First-principles data

compound, symmetry, experimental value, theory, remark, result
AlFe2Sb3O12, "Cmmm, No. 65", -, r2SCAN+U, -, total magnetic moment per atom 0.00 μB/atom
Ga3Pt12V, "P4/mmm, No. 123", -, DFT-r2SCAN, -, average V Bader charge 1.45 e; average Pt Bader charge -0.37 e; average Ga Bader charge 0.98 e
hetaerolite (Mn2ZnO4), -, "highest zone-centre phonon 679 cm⁻¹ (tetragonal spinel, ceramic, 300 K, micro-Raman scattering)", r2SCAN+U, without LO-TO splitting, ω_max(Γ) 670 cm^-1
Dy5Tl3, I4/mcm, -, DFT-r2SCAN, -, Dy 5d PDOS at EF (states/eV/Dy atom) 0.66; Tl 6s PDOS at EF (states/eV/Tl atom) 0.013; Tl 6p PDOS at EF (states/eV/Tl atom) 0.22
Ca5B3O9F, "Cm, No. 8", -, DFT-PBE, -, formation energy -3.00 eV/atom
CdKSbBrCl5, "P1, No. 1", -, DFT-HSE06, doubtful: it includes the strain energy of another functional's geometry, energy relative to the composition-weighted average of KCdSbCl6 and KCdSbBr6 in their P312 forms 0.428 meV per atom
Y2RuPt3Ga4, P-4m2, -, DFT-r2SCAN, -, real dielectric function ε1(633 nm) -2.2; imaginary part of the dielectric constant at a wavelength of 633 nm 18
MoW2Si6, "C222, No. 21", -, DFT-r2SCAN, -, formation energy -0.31 eV/atom